## Sc3VO (P4/mmm)
r2SCAN meta-GGA results
G: 58.2 GPa
Young's modulus of elasticity: 145 GPa
lateral contraction ratio ν: 0.25
mass density: 3.81 g/cc
bulk modulus: 94.2 GPa
universal anisotropic index: 0.27

## Y2ZrAlN (P4/mmm)
r2SCAN meta-GGA results
G: 73.1 GPa
Young's modulus of elasticity: 179 GPa
lateral contraction ratio ν: 0.22
mass density: 5.09 g/cc
bulk modulus: 107 GPa
universal anisotropic index: 0.13

## BiMnGaO5 (Pbam)
r2SCAN+U results
G: 80.8 GPa
Young's modulus of elasticity: 210 GPa
lateral contraction ratio ν: 0.30
mass density: 7.45 g/cc
bulk modulus: 171 GPa
universal anisotropic index: 0.23

## TiMo5Ge2 (P-4m2)
r2SCAN meta-GGA results
G: 127 GPa
Young's modulus of elasticity: 322 GPa
lateral contraction ratio ν: 0.27
mass density: 9.30 g/cc
bulk modulus: 234 GPa
universal anisotropic index: 0.13

## β-ytterbium disilicate
r2SCAN meta-GGA results
G: 66.8 GPa
Young's modulus of elasticity: 175 GPa
lateral contraction ratio ν: 0.31
mass density: 6.14 g/cc
bulk modulus: 154 GPa
universal anisotropic index: 1.1
experiment: shear modulus 62 GPa, Young's modulus 168 GPa (β), Poisson's ratio 0.31, density 6.15 g/cm³ (keiviite, monoclinic, thortveitite group), bulk modulus 141 GPa

## α-cadmium chromate
r2SCAN meta-GGA results
G: 26.8 GPa
Young's modulus of elasticity: 69.8 GPa
lateral contraction ratio ν: 0.30
mass density: 4.41 g/cc
bulk modulus: 52.5 GPa
universal anisotropic index: 0.67
experiment: density 4.5 g/cm³ (orthorhombic, 298 K)

## HfTiZnN (Cmcm)
r2SCAN meta-GGA results
G: 114 GPa
Young's modulus of elasticity: 280 GPa
lateral contraction ratio ν: 0.22
mass density: 9.30 g/cc
bulk modulus: 168 GPa
universal anisotropic index: 0.12

## Sc2Ag2C (R-3m)
r2SCAN meta-GGA results
G: 39.9 GPa
Young's modulus of elasticity: 105 GPa
lateral contraction ratio ν: 0.31
mass density: 6.10 g/cc
bulk modulus: 91.9 GPa
universal anisotropic index: 0.93

## Ti2Fe2CoRhAl2 (P-4m2)
r2SCAN meta-GGA results
G: 142 GPa
Young's modulus of elasticity: 347 GPa
lateral contraction ratio ν: 0.22
mass density: 7.03 g/cc
bulk modulus: 209 GPa
universal anisotropic index: 0.00

## Rh2In2Sn (P3m1)
GGA-PBEsol results
G: 53 GPa
Young's modulus of elasticity: 141 GPa

## NaAgF6 (R-3)
r2SCAN meta-GGA results
G: 9.7 GPa
Young's modulus of elasticity: 24.8 GPa
lateral contraction ratio ν: 0.28
mass density: 3.67 g/cc
bulk modulus: 18.6 GPa
universal anisotropic index: 4.3

## Ba3CoN3 (P63/m)
r2SCAN meta-GGA results
G: 19 GPa
Young's modulus of elasticity: 48 GPa

## HfZrSb (Pnma)
r2SCAN meta-GGA results
G: 53 GPa
Young's modulus of elasticity: 140 GPa

## Zn3Ga2Ge3As8 (P-4)
r2SCAN+rVV10 results
G: 45 GPa
Young's modulus of elasticity: 112 GPa

## TiPN3 (P-1)
r2SCAN meta-GGA results
G: 145 GPa
Young's modulus of elasticity: 360 GPa
lateral contraction ratio ν: 0.24
mass density: 4.09 g/cc
bulk modulus: 228 GPa
universal anisotropic index: 0.40

## K3CrH7 (Fmm2)
r2SCAN meta-GGA results
G: 15 GPa
Young's modulus of elasticity: 39 GPa

## Sc2Co5GaB2 (P4/mbm)
r2SCAN meta-GGA results
G: 117 GPa
Young's modulus of elasticity: 290 GPa
lateral contraction ratio ν: 0.24
mass density: 7.13 g/cc
bulk modulus: 186 GPa
universal anisotropic index: 0.02

## La2Ni4CuB4 (C2/m)
r2SCAN meta-GGA results
G: 66.8 GPa
Young's modulus of elasticity: 173 GPa
lateral contraction ratio ν: 0.29
mass density: 7.28 g/cc
bulk modulus: 138 GPa
universal anisotropic index: 0.68

## TiFe6Si6 (P6/mmm)
r2SCAN meta-GGA results
G: 121 GPa
Young's modulus of elasticity: 294 GPa
lateral contraction ratio ν: 0.21
mass density: 5.76 g/cc
bulk modulus: 169 GPa
universal anisotropic index: 0.11

## ordered CdSe0.875S0.125 (F-43m)
r2SCAN meta-GGA results
G: 15 GPa
Young's modulus of elasticity: 42 GPa

## Al3OF7 (Pmn21)
r2SCAN meta-GGA results
G: 87 GPa
Young's modulus of elasticity: 214 GPa

## AgCdAlTe3 (I-42d)
r2SCAN meta-GGA results
G: 16 GPa
Young's modulus of elasticity: 43 GPa

## Ag4Au3 (Immm)
r2SCAN meta-GGA results
G: 29.4 GPa
Young's modulus of elasticity: 81.7 GPa
lateral contraction ratio ν: 0.39
mass density: 14 g/cc
bulk modulus: 124 GPa
universal anisotropic index: 1.0

## Hf3V6MnAl2 (P3m1)
r2SCAN meta-GGA results
G: 45 GPa
Young's modulus of elasticity: 117 GPa